Calculated properties

Rb2Ti4O9 in C2/m | r2SCAN shifted to the HSE06 gap | refractive index along the b axis at 589 nm 2.02 | refractive index at 589 nm for light polarized at 33° to a 2.03 | refractive index at 589 nm at 16° to the c axis 2.12
Sr2MgBiP in Cmc21, mobile electrons | r2SCAN + spin-orbit coupling (remark: The undoped crystal's own electrons and holes change the coefficient by 10 μV/K or more up to 10¹⁸ per cm³ at 900 K, and the second set's often at heavier doping and lower temperature too. Those values hang on the gap, and on giving electrons and holes the same relaxation time. r2SCAN usually makes a gap too narrow. HSE06 gives these bands a gap of 0.95 eV) | maximum power factor per unit relaxation time (PF/τ) for Seebeck magnitudes ≥ 100 μV/K at 300 K 3.6 ×10¹⁰ W/(m K² s) | maximum power factor per unit relaxation time (PF/τ) for Seebeck magnitudes ≥ 100 μV/K at 600 K 10 ×10¹⁰ W/(m K² s) | maximum power factor per unit relaxation time (PF/τ) for Seebeck magnitudes ≥ 100 μV/K at 900 K 22 ×10¹⁰ W/(m K² s)
chalcopyrite copper aluminum telluride, -1.5% biaxial strain in the (100) plane | r2SCAN0 | calculated band gap 3.1 eV; vs measured: unstrained CuAlTe2 (I-42d): band gap = 2.06 eV
Cs2PaF7 in C2/c, mobile electrons | r2SCAN + spin-orbit coupling (remark: The electrons are so heavy that they may hop rather than move in bands, which the calculation assumes) | Seebeck coefficient (1e+18 cm⁻³ doping, 900 K) -911 μV K⁻¹ | Seebeck coefficient (1e+19 cm⁻³ doping, 900 K) -713 μV K⁻¹ | Seebeck coefficient (1e+20 cm⁻³ doping, 900 K) -515 μV K⁻¹ | Seebeck coefficient (1e+21 cm⁻³ doping, 900 K) -316 μV K⁻¹
ZnIn2TeS3 in P1 | r2SCAN meta-GGA | non-SOC r2SCAN band gap 1.56 eV
HoAl3(BO3)4 (holmium aluminum borate) in R32, O-site F, site 9e at 0.85 0 0.5 | r2SCAN with HSE06 band edges | zero-phonon line for hole capture in charge state 0 5.72 eV | dFC (hole capture, initial charge state 0) 2.76 eV | mean phonon energy of the q → q + 1 hole-capture transition with q = 0 80 meV | lower limit of the Huang-Rhys parameter for hole capture at q = 0 34.3 | crossing-point barrier for nonradiative multiphonon hole capture by the center in charge state 0 0.80 eV | emission peak energy for radiative hole capture in charge state 0 2.97 eV
Ga2Al5N7 in R3m | HSE06 hybrid DFT | calculated band gap 4.0 eV
C10H8N4O2 in P-1 | r2SCAN + spin-orbit coupling | magnitude of the valence-band spin splitting 0.00 meV | valence-band spin-splitting coefficient α 0.00 eV Å | SOC-induced conduction-band spin splitting 0.00 meV | conduction-band spin-splitting coefficient α 0.00 eV Å
Al2PSb in Pmc21, at 2 GPa | r2SCAN meta-GGA | calculated band gap 1.2 eV
Mn2Se3S in Pm | r2SCAN+rVV10 | electric field gradient Vzz at S -0.90 ×10²¹ V/m² | electric field gradient asymmetry η at the sulfur nucleus 0.33 | magnitude of the S quadrupole coupling constant 1.51 MHz | S NQR frequency ν_NQR (highest line) 0.766 MHz
Sc0.5Bi0.5VO4 in I41/amd, random solid solution | r2SCAN meta-GGA | E_mix 22.1 meV/atom | symmetric Margules parameter W 0.530 eV per shared site | volumetric mass density 5.14 g/cm³ | relative excess volume V^E/V_Vegard 0.3 %
KNaMg2Si4O10F2 in C2/m | r2SCAN meta-GGA | electric field gradient Vzz at K 0.89 ×10²¹ V/m² | electric field gradient asymmetry η at the potassium nucleus 0.60 | magnitude of the K quadrupole coupling constant 1.29 MHz | K NQR frequency ν_NQR (highest line) 0.684 MHz | electric field gradient Vzz at Na 0.62 ×10²¹ V/m² | electric field gradient asymmetry η at the sodium nucleus 0.07
La2Zn2AsP in C2/m | PET-OMat-S (machine-learned potential) | formation energy per atom -0.9 eV atom⁻¹
ThOSe (thorium oxyselenide) in P4/nmm, Th-site Sm, in the growth that favours it most | r2SCAN with HSE06 band edges | formation energy with the Fermi level at midgap -0.15 eV
TiSn3S7Te in P3m1, -1.2% uniaxial strain along [11-20] | rev-vdW-DF2 | cell volume per atom 23 Å^3/atom
MgFeAlO4 in Imma | r2SCAN+U | first-neighbor distance r(Fe–O) 1.88 Å | first-neighbor distance r(Al–O) 1.90 Å | first-neighbor distance r(Mg–O) 2.03 Å